Compound	Symmetry	Case	Method	Remark	Result	measured
MgWRh2	P4/mmm	-	r2SCAN+SOC	-	formation energy -0.3 eV/atom	-
SrAlF5	C2/c	-	r2SCAN shifted to the HSE06 gap	-	refractive index at long wavelengths 1.38; electronic permittivity 1.90; refractive index at 589 nm 1.38; birefringence at long wavelengths 0.007; birefringence at 589 nm 0.007; Abbe number 120	-
palmierite-type Ba3P2O8(0001)/tetragonal AlGaAs2(100) [zincblende (110)]	-	-	r2SCAN+rVV10	-	work of separation 0.21 J/m²; shortest distance across 3.49 Å; interface dipole -0.45 eV	-
BaIr2As2	I4/mmm	(100)-oriented surface, 6.1 Å film	HISS+SOC	-	density of states within about 0.2 eV of the Fermi level 0.312 states/eV per atom	-
BaZnGe	P63/mmc	-	r2SCAN	-	field gradient Vzz (Ba) -5.53 ×10²¹ V/m²; field gradient's asymmetry (Ba) 0.00; quadrupole coupling size (Ba) 31.5 MHz; highest NQR line (Ba) 15.8 MHz; field gradient Vzz (Zn) 10.6 ×10²¹ V/m²; field gradient's asymmetry (Zn) 0.00	-
Co2NiAl3	P4/mmm	-	LDA	doubtful: it includes the strain energy of another functional's geometry	formation energy -0.7 eV/atom	-
NaMg3Si4O11F	C2	-	r2SCAN	-	mean Bader basin volume (Na) 8.9 Å³; mean Bader basin volume (Mg) 4.7 Å³; mean Bader basin volume (Si) 2.8 Å³; mean Bader basin volume (O) 15.8 Å³; mean Bader basin volume (F) 15.1 Å³	-
Y4As3	R-3m	(01-15)-oriented surface	r2SCAN	-	work function 3.2 eV	-
TiS3	P21/m	-	HSE06	-	calculated band gap 1.1 eV	band gap 1.07 eV (optical absorption)
Ca4MgSi2N6	Fddd	Si on Mg's site	r2SCAN with HSE06 band edges	further charges may be stable	emission width at 300 K (hole capture at charge 0) 0.72 eV	-
Nb2PdAl	P4/mmm	-	r2SCAN	-	wavelength (dip in reflectance) 510 nm; reflectance (dip in reflectance) 53 %	-
Ca3AgZn	P21/m	-	r2SCAN	-	bulk modulus 31 GPa	-
RbNd(CO3)2	C2/c	-	HSE06	4f levels left out	calculated least direct gap 6.02 eV	-
Al0.125Ga0.875N/Al0.3125Ga0.6875N interface, coherently strained to (0001)-oriented GaN	-	-	HSE06 + spin-orbit coupling	-	electron barrier from the first layer into the second 0.206 eV; calculated first layer's gap 3.466 eV; calculated second layer's gap 3.795 eV	-
Sc2NiIr3	R-3m	-	r2SCAN	-	nearest neighbours (Ni–Ir) 2.49 Å; nearest neighbours (Sc–Ir) 2.89 Å	-
Mg2Ag9Zn	P4/mmm	-	r2SCAN	-	reflectance (450 nm) 51 %; reflectance (550 nm) 89 %; reflectance (633 nm) 95 %; reflectance (650 nm) 95 %	-
TiSiO4	Cmmm	at 20 GPa	r2SCAN	without LO-TO splitting	highest zone-center phonon 957 cm-1	-
CsPN2	C2/c	-	rev-vdW-DF2	-	formation energy -0.6 eV/atom	-
delta-Pd2Al3	P-3m1	at 4.5 GPa	PET-OMAD-S (machine-learned potential)	without LO-TO splitting	highest zone-center phonon 357 cm-1	-
VMo3Se8	P-6m2	-	r2SCAN+rVV10	-	elastic constant (C11) 174 GPa; elastic constant (C12) 47.6 GPa; elastic constant (C13) 14.3 GPa; elastic constant (C33) 40.7 GPa	-
Pb2ZrHfO6	P4mm	-	MACE-MPA-0 (machine-learned potential)	-	volume 15 Å³/atom	-
LaPtCuIn5	Imm2	-	r2SCAN	metallic, and in good metals electrons carry most of the heat	bulk over shear modulus 2.35; longitudinal sound speed 3.73 km/s; transverse sound speed 1.94 km/s; mean sound speed 2.18 km/s; Debye temperature 229 K; minimum lattice thermal conductivity 0.53 W/(m K)	-
Y6Pt2N	P21/c	-	r2SCAN	-	field gradient Vzz (N) -0.74 ×10²¹ V/m²; field gradient's asymmetry (N) 0.86; quadrupole coupling size (N) 0.367 MHz; highest NQR line (N) 0.354 MHz	-
Fr2MgH4	I4/mmm	-	r2SCAN shifted to the HSE06 gap	-	onset of direct absorption at 1 per μm 3.94 eV; calculated onset above band gap 0.27 eV; onset of direct absorption at 10 per μm 4.50 eV; direct absorption at 589 nm 0.00 per μm; efficiency of an ideal solar cell 0.5 μm thick by direct absorption 0.1 %	-
YMg2Ni	Cmcm	-	r2SCAN	-	absorption of a small sphere in water (400 to 700 nm) 19 μm²/μm³; absorption of a small sphere in water (700 to 1350 nm) 5.5 μm²/μm³	-
amorphous Ge22Sb9Te45Se24	-	-	r2SCAN+rVV10	a learned potential made the glass	harmonic heat capacity (500 K) 0.238 J/(g K); harmonic heat capacity (600 K) 0.239 J/(g K)	-
cubic SrVO3	-	-	AM05+U	-	magnetic moment 0.2 μB/atom	-
PdNb2S4Se2	C2/m	+1% uniaxial strain along [010], other dimensions held	HSE06+D3(BJ)	-	calculated band gap 0.0 eV	-
MgTi3N4	R-3m	-	r2SCAN	-	density 4.84 g/cm³; energy above competing phases 6 meV/atom; cohesive energy 6.13 eV/atom; states at Fermi level 0.28 per eV per atom	-
4H-SiC	-	nearest-neighbor F_C–Ti_Si pair	HSE06	-	transition level above valence band (+3/+1) 1.04 eV; transition level below conduction band (+3/+1) 2.10 eV; transition level above valence band (+1/0) 1.95 eV; transition level below conduction band (+1/0) 1.19 eV; transition level above valence band (0/-1) 2.53 eV; transition level below conduction band (0/-1) 0.61 eV	-
amorphous La18.18Si18.18O63.64 (at.%)	-	holes trapped by the film itself	HSE06	this method missed its lab check; a learned potential made the glass	standard deviation over sites of the vertical level above valence band (charge +1 to 0) 0.30 eV	-
Bi2(SO4)(TeO3)2	C2/c	C on O's site, site 8f at 0.2 0.39 0.01, in the growth that favours it most	r2SCAN with HSE06 band edges	further charges may be stable	formation energy with Fermi level at valence band top (charge +4) -4.32 eV; formation energy with Fermi level at valence band top (charge +3) -2.31 eV; formation energy with Fermi level at valence band top (charge +1) 2.95 eV; formation energy with Fermi level at valence band top (charge 0) 5.66 eV; formation energy with Fermi level at valence band top (charge -1) 8.52 eV	-